DFT results

Task: estimate the r2SCAN+rVV10, harmonic, at constant volume result for Tl2CdSiTe4 in I-42m (element: Tl).
Answer: harmonic heat capacity at 298 K by r2SCAN 192.0 J/(mol K)

Q: What does r2SCAN, harmonic, at constant volume give for HfTaP2 in P6_3/mmc?
A: The harmonic heat capacity at 298 K by r2SCAN is 89.2 J/(mol K).

Q: What does r2SCAN, harmonic, at constant volume give for post-perovskite CaIrO3?
A: The harmonic heat capacity at 298 K by r2SCAN is 96.0 J/(mol K).

Q: What does r2SCAN+rVV10, harmonic, at constant volume give for Hf4Be2GeSiTe2 in Pmm2 (element: Ge)?
A: The harmonic heat capacity at 298 K by r2SCAN is 216 J/(mol K).

Q: What does r2SCAN, harmonic, at constant volume give for Y5GaS4 in I4/m (element: Y)?
A: The harmonic heat capacity at 298 K by r2SCAN is 232 J/(mol K).

Task: estimate the r2SCAN+rVV10, harmonic, at constant volume result for BaSnSb2 in Pnma (element: Sn).
Answer: harmonic heat capacity at 298 K by r2SCAN 98.0 J/(mol K)

Task: estimate the r2SCAN, harmonic, at constant volume result for V6CoNi in Pm-3.
Answer: harmonic heat capacity at 298 K by r2SCAN 180.0 J/(mol K)

Task: estimate the r2SCAN, harmonic, at constant volume result for BeGeN2 in Pna2_1.
Answer: harmonic heat capacity at 298 K by r2SCAN 58.0 J/(mol K)

Q: What does r2SCAN+rVV10, harmonic, at constant volume give for Tb5GeTe4 in C2/m (element: Te)?
A: The harmonic heat capacity at 298 K by r2SCAN is 243 J/(mol K).

Q: What does r2SCAN, harmonic, at constant volume give for SrBeBiH in R-3m?
A: The harmonic heat capacity at 298 K by r2SCAN is 72.8 J/(mol K).

Q: What does r2SCAN, harmonic, at constant volume give for Cs2Te2 in Pbam?
A: The harmonic heat capacity at 298 K by r2SCAN is 98.8 J/(mol K).

Task: estimate the r2SCAN, harmonic, at constant volume result for TiV2C2 in Immm (element: C).
Answer: harmonic heat capacity at 298 K by r2SCAN 87.0 J/(mol K)

Q: What does r2SCAN, harmonic, at constant volume give for Y5In2O2 in Imma?
A: The harmonic heat capacity at 298 K by r2SCAN is 207.9 J/(mol K).

Task: estimate the r2SCAN+rVV10, harmonic, at constant volume result for AgZnGaSe3 in Cm.
Answer: harmonic heat capacity at 298 K by r2SCAN 142.2 J/(mol K)

As measured, CaO (Fm-3m) has a heat capacity of 42.2 J/(mol K) (300 K).
Q: What does r2SCAN, harmonic, at constant volume give for rock-salt CaO in Fm-3m?
A: The harmonic heat capacity at 298 K by r2SCAN is 41.8 J/(mol K).

Task: estimate the r2SCAN+rVV10, harmonic, at constant volume result for V7SbO20 in P4/n.
Answer: harmonic heat capacity at 298 K by r2SCAN 504 J/(mol K)